| compound | symmetry | functional | remark | result | measured |
|---|---|---|---|---|---|
| TlBi2 | P6/mmm | r²SCAN+rVV10 | metallic, and in good metals electrons carry most of the heat | electron thermal conductivity at 300 K via the Wiedemann–Franz relation (PBEsol including spin–orbit interaction) 16 W/m-K; bulk modulus divided by modulus of rigidity 3.98; speed of sound (longitudinal) 2.40 km/s; shear wave velocity 1.04 km/s; mean acoustic wave velocity 1.18 km/s; T_D 111 K; minimal lattice thermal conductivity (k_min) 0.25 W/m-K | Debye temperature = 104 K (hexagonal AlB2-type, ceramic, calorimetric, relaxation calorimetry) |
| CaMg | Pm-3m | r2SCAN meta-GGA | metallic, and in good metals electrons carry most of the heat | Wiedemann–Franz electronic thermal conductivity at 300 K 92 W/m-K; bulk modulus divided by modulus of rigidity 1.70; speed of sound (longitudinal) 5.28 km/s; shear wave velocity 3.03 km/s; mean acoustic wave velocity 3.37 km/s; T_D 318 K; minimal lattice thermal conductivity (k_min) 0.64 W/m-K | - |
| Ta2V2C3 | C2/m | r2SCAN meta-GGA | metallic, and in good metals electrons carry most of the heat | Wiedemann–Franz electronic thermal conductivity at 300 K 28 W/m-K; bulk modulus divided by modulus of rigidity 1.74; speed of sound (longitudinal) 6.47 km/s; shear wave velocity 3.69 km/s; mean acoustic wave velocity 4.10 km/s; T_D 544 K; minimal lattice thermal conductivity (k_min) 1.5 W/m-K | - |
| Nb3N2 | R-3c | HSE06 hybrid DFT | without scattering by electrons; metallic, and in good metals electrons carry most of the heat; the lattice part leaves out scattering by electrons, so may be too high | electronic part of the thermal conductivity (WF law, r2SCAN, 300 K) 16.00 W/m-K; lattice thermal conductivity κ_a at 300 K (Boltzmann transport, HSE06 hybrid functional) 66.86 W/m-K; HSE06 phonon thermal conductivity in the b direction at 300 K from Boltzmann transport theory 66.86 W/m-K; κ_L,c (300 K, BTE, HSE06) 65.01 W/m-K; mean lattice contribution to the thermal conductivity at 300 K with all elements monoisotopic (Boltzmann equation, HSE06) 66.31 W/m-K; largest eigenvalue of the κ_l tensor at 300 K (HSE06 + BTE) 66.86 W/m-K | - |
| W2IrPt | Pmm2 | r2SCAN meta-GGA | metallic, and in good metals electrons carry most of the heat | Wiedemann–Franz electronic thermal conductivity at 300 K 55 W/m-K; bulk modulus divided by modulus of rigidity 1.78; speed of sound (longitudinal) 5.36 km/s; shear wave velocity 3.04 km/s; mean acoustic wave velocity 3.38 km/s; T_D 407 K; minimal lattice thermal conductivity (k_min) 1.0 W/m-K | - |
| LaCu4Au | F-43m | r2SCAN meta-GGA | metallic, and in good metals electrons carry most of the heat | Wiedemann–Franz electronic thermal conductivity at 300 K 26 W/m-K; bulk modulus divided by modulus of rigidity 3.75; speed of sound (longitudinal) 3.87 km/s; shear wave velocity 1.72 km/s; mean acoustic wave velocity 1.94 km/s; T_D 230 K; minimal lattice thermal conductivity (k_min) 0.65 W/m-K | - |
| CaNiGa2 | Cmcm | r2SCAN meta-GGA | metallic, and in good metals electrons carry most of the heat | Wiedemann–Franz electronic thermal conductivity at 300 K 41 W/m-K; bulk modulus divided by modulus of rigidity 1.74; speed of sound (longitudinal) 4.64 km/s; shear wave velocity 2.65 km/s; mean acoustic wave velocity 2.94 km/s; T_D 334 K; minimal lattice thermal conductivity (k_min) 0.81 W/m-K | - |
| ScHfN2 | P4/mmm | r2SCAN meta-GGA | metallic, and in good metals electrons carry most of the heat | Wiedemann–Franz electronic thermal conductivity at 300 K 73 W/m-K; bulk modulus divided by modulus of rigidity 1.32; speed of sound (longitudinal) 7.44 km/s; shear wave velocity 4.57 km/s; mean acoustic wave velocity 5.04 km/s; T_D 667 K; minimal lattice thermal conductivity (k_min) 1.8 W/m-K | - |
| Ba3GaAlGe2 | Imm2 | r2SCAN meta-GGA | metallic, and in good metals electrons carry most of the heat | Wiedemann–Franz electronic thermal conductivity at 300 K 7.2 W/m-K; bulk modulus divided by modulus of rigidity 1.56; speed of sound (longitudinal) 3.71 km/s; shear wave velocity 2.18 km/s; mean acoustic wave velocity 2.42 km/s; T_D 228 K; minimal lattice thermal conductivity (k_min) 0.45 W/m-K | - |
| inverse perovskite La3InN | - | r²SCAN+rVV10 | metallic, and in good metals electrons carry most of the heat | electronic part of the thermal conductivity (WF law, r2SCAN, 300 K) 18 W/m-K; bulk modulus divided by modulus of rigidity 1.53; speed of sound (longitudinal) 4.45 km/s; shear wave velocity 2.63 km/s; mean acoustic wave velocity 2.91 km/s; T_D 290 K; minimal lattice thermal conductivity (k_min) 0.60 W/m-K | - |
| CaPb3 | Pm-3m | r2SCAN meta-GGA | metallic, and in good metals electrons carry most of the heat | electron thermal conductivity at 300 K via the Wiedemann–Franz relation (PBEsol including spin–orbit interaction) 17 W/m-K; bulk modulus divided by modulus of rigidity 2.21; speed of sound (longitudinal) 2.71 km/s; shear wave velocity 1.44 km/s; mean acoustic wave velocity 1.61 km/s; T_D 155 K; minimal lattice thermal conductivity (k_min) 0.32 W/m-K | - |
| NiPd2Zn3 | P4/mmm | r2SCAN meta-GGA | metallic, and in good metals electrons carry most of the heat | Wiedemann–Franz electronic thermal conductivity at 300 K 120 W/m-K; bulk modulus divided by modulus of rigidity 2.98; speed of sound (longitudinal) 4.91 km/s; shear wave velocity 2.36 km/s; mean acoustic wave velocity 2.66 km/s; T_D 335 K; minimal lattice thermal conductivity (k_min) 0.96 W/m-K | - |
| LaFe4Al8 | I4/mmm | r2SCAN meta-GGA | metallic, and in good metals electrons carry most of the heat | electronic contribution to the thermal conductivity (WF law, PBEsol, 300 K) 13 W/m-K; bulk modulus divided by modulus of rigidity 1.35; speed of sound (longitudinal) 6.65 km/s; shear wave velocity 4.06 km/s; mean acoustic wave velocity 4.49 km/s; T_D 538 K; minimal lattice thermal conductivity (k_min) 1.3 W/m-K | - |
| LaCoAl | C2/m | r2SCAN meta-GGA | metallic, and in good metals electrons carry most of the heat | Wiedemann–Franz electronic thermal conductivity at 300 K 10 W/m-K; bulk modulus divided by modulus of rigidity 1.82; speed of sound (longitudinal) 4.07 km/s; shear wave velocity 2.29 km/s; mean acoustic wave velocity 2.55 km/s; T_D 279 K; minimal lattice thermal conductivity (k_min) 0.65 W/m-K | - |
| ScNb2Si2 | P4/mbm | r2SCAN meta-GGA | metallic, and in good metals electrons carry most of the heat | Wiedemann–Franz electronic thermal conductivity at 300 K 40 W/m-K; bulk modulus divided by modulus of rigidity 1.35; speed of sound (longitudinal) 7.52 km/s; shear wave velocity 4.59 km/s; mean acoustic wave velocity 5.07 km/s; T_D 594 K; minimal lattice thermal conductivity (k_min) 1.4 W/m-K | - |
| YTa2Ga4 | I4/mmm | r2SCAN meta-GGA | metallic, and in good metals electrons carry most of the heat | Wiedemann–Franz electronic thermal conductivity at 300 K 24 W/m-K; bulk modulus divided by modulus of rigidity 1.70; speed of sound (longitudinal) 4.97 km/s; shear wave velocity 2.85 km/s; mean acoustic wave velocity 3.17 km/s; T_D 361 K; minimal lattice thermal conductivity (k_min) 0.87 W/m-K | - |